First-principles data

I-42d CdSnAs2(110) on I-42d CuInTe2(110) was studied in r²SCAN+rVV10, where its ideal work of adhesion equals 1.13 J/m2, its shortest interatomic distance across the interface equals 2.36 Å and its interface dipole equals 0.07 eV. Within WC, Sr2AlAu [Amm2] is found to have an E_f of -0.5 eV/atom. Within r²SCAN, Bi12SiO20 (bismuth silicon oxide) [I23] is found to have a static ε_r of 51. As measured, it has a static permittivity of 56. Within r²SCAN+rVV10 with HSE06 band edges, N_S in InAsS3 [Cmc21] (site 4a at 0 0.08 0.34, in the growth that favours it most) is found to have a defect formation energy E^f for a mid-gap Fermi level of 2.50 eV. SrZrTiIr2 [I-4m2] was studied in r²SCAN, where its Bader volume averaged over Sr sites equals 18.4 Å^3, its Bader volume averaged over Zr sites equals 15.2 Å^3, its Bader volume averaged over Ti sites equals 11.9 Å^3 and its Bader volume averaged over Ir sites equals 31.4 Å^3. Within r²SCAN, ScWMo2 [Imm2] is found to have a small-sphere absorption in water over the 400–700 nm range of 11 μm²/μm³ and a small-sphere absorption in water over the 700–1350 nm range of 3.6 μm²/μm³. Ag2ScInSe4 [I-4] was studied in r²SCAN+rVV10, where its distance to the convex hull equals 99 meV per atom, its E_coh per atom equals 3.79 eV/atom and its ρ equals 5.24 g/cm^3. NiCu2 [P-3m1] (+1.5% uniaxial strain along [11-20]) was studied in GGA-PBEsol, where its lowest zone-center optical phonon frequency (negative if imaginary) equals 108.2 1/cm. ordered InAs0.25P0.75 [Amm2] was studied in r²SCAN+rVV10, where its electron mass parallel to the a-axis equals 0.067 m₀, its electron effective mass along c equals 0.068 m₀ and its electron effective mass along b equals 0.068 m₀. Immm Na2PtO2(001) on Fm-3m CaF2(110) was studied in r²SCAN+rVV10 with HSE06 band edges, where its VBO (film − the substrate) equals 5.80 eV and its CBO (film − the substrate) equals -0.502 eV. Within HSE, MgBe4SSe4 [R3m] is found to have a theoretical minimum direct band gap of 3.876 eV. LiSr4Si4N8F [P4nc] was studied in r²SCAN, where its atomic volume equals 13 Å^3/atom. Within r²SCAN+rVV10 shifted to the HSE06 gap, RbOH·3H2O [P21/c] is found to have a zero-frequency electronic refractive index of 1.48, an optical permittivity ε_opt of 2.18, an optical constant n at 589 nm of 1.49, a static electronic birefringence of 0.015, a double refraction for 589 nm light of 0.015 and an Abbe number V_d of 76. Ba6Au2In [Immm] was studied in r²SCAN, where its atomic volume equals 43 Å^3/atom. Na3CeSn2Se6 [C2/m] was studied in r²SCAN+rVV10, where its Bader volume averaged over Na sites equals 9.7 Å^3, its Bader volume averaged over Ce sites equals 19.8 Å^3, its Bader volume averaged over Sn sites equals 21.1 Å^3 and its Bader volume averaged over Se sites equals 36.3 Å^3. C6H15ClN2S [P-1] was studied in r²SCAN+rVV10, where its C24 equals -1.4 GPa, its C25 equals -0.3 GPa, its C26 equals 0.4 GPa, its C34 equals 3.3 GPa, its C35 equals 1.2 GPa and its C36 equals -0.8 GPa. Y6BiAs2Te3 [C2/m] was studied in r²SCAN+rVV10, where its interband ε_2 averaged over 800–2500 nm equals 15. LaPd2CuGa2 [Cmmm] was studied in r²SCAN, where its CIE L* equals 78, its CIE a* equals 2, its yellowness (b*) equals 9 and its C* value in CIELAB color space equals 9. CsKC2 [Pnma] was studied in r²SCAN, where its distance to the convex hull equals 189 meV per atom, its E_coh per atom equals 4.05 eV/atom and its ρ equals 2.99 g/cm^3. Within GGA-PBEsol, Mg2HgZn3Te6 [P3m1] is found to have an atomic volume of 31 Å^3/atom. Ag2AsS3 [Imm2] was studied in r²SCAN, where its reflectance at 450 nm equals 26 %, its reflectance at 550 nm equals 24 %, its reflectance at 633 nm equals 26 % and its reflectance at 650 nm equals 26 %. Within r²SCAN, Y6Ru5Cu [Cmmm] is found to have a DOS at E_F of 0.51 per eV per atom. Within r²SCANh, NiNb2O6 [Pbcn] is found to have an E_f of -2.6 eV/atom. Ba2FeHfO6 [Fm-3m] was studied in r²SCAN+U, where its theoretical E_g (with SOC) equals 0.00 eV. CsScW2O8 [P-3m1] was studied in r²SCAN, where its E_f equals -2.7 eV/atom. V3(PO4)2 (vanadium(II) phosphate) [P21/c] was studied in r²SCAN+U, where its shear modulus G equals 30.5 GPa, its elastic modulus (E) equals 79.3 GPa, its lateral contraction ratio ν equals 0.30, its ρ equals 3.40 g/cm^3, its B equals 47.4 GPa and its universal anisotropy index A^U equals 2.5. Within HSE, Mg2Pd3O8 [C2/m] is found to have a theoretical minimum direct band gap of 2.87 eV and a theoretical E_g (with SOC) of 2.72 eV. Within r²SCAN shifted to the HSE06 gap, BiWO4F [C2/m] is found to have a refractive index at 589 nm at 31° to the c axis of 1.93, a n_b(589 nm) of 1.94 and a principal refractive index at 589 nm (49° from a) of 1.94. Within r²SCAN+rVV10, BaLaAuTe2S [Cmcm] (remark: has imaginary modes; without LO-TO splitting) is found to have a highest-frequency Γ mode without LO–TO splitting of 245 1/cm. La6TcO12 [R-3] was studied in r²SCAN, where its saturation magnetisation μ_0M_s equals 0.038 T. Within r²SCAN+rVV10, Ba2GeAs2(11-1) [P21/c] (top layer As, then Ba) is found to have a surface energy per unit area of 0.6 J/m2. Within r²SCAN+rVV10, Cs2AgSnCl6 [I4/mmm] is found to have an interband ε_2 averaged over 800–2500 nm of 0.00.